Computed values

With optB88-vdW, we obtain for tetragonal intermetallic Nb3Mo2Ru (space group P4/mmm) a cell volume per atom of 17 A^3/atom.
With HSE12s, we obtain for orthorhombic Ga5PAs2Sb2 (space group Imm2) a cell volume per atom of 25 A^3/atom.
Calculations on monoclinic intermetallic Co2Pd5Ni5 (space group C2/m) with EAM (force field) yield a cell volume per atom of 13 A^3/atom.
With GGA-PBEsol, we obtain for tetragonal Ba3InO4F (space group I4/mcm) a cell volume per atom of 18 A^3/atom.
Calculations on monoclinic KYb(BH4)4 (space group C2/c) with r²SCAN yield a cell volume per atom of 11 A^3/atom.
Calculations on rock-salt indium nitride (space group Fm-3m) (uniaxial strain ε = -1% along [111]) with HISS yield a cell volume per atom of 12 A^3/atom. Measurements on unstrained InN (P63mc) find a volume of 15.39 Å³/atom (diffraction).
With r²SCAN+rVV10, we obtain for Sc3IrO6 (space group R-3) a cell volume per atom of 12 A^3/atom.
With r²SCAN, we obtain for orthorhombic titanium nickel germanide TiNi9Ge2 (space group Cmmm) a cell volume per atom of 11 A^3/atom.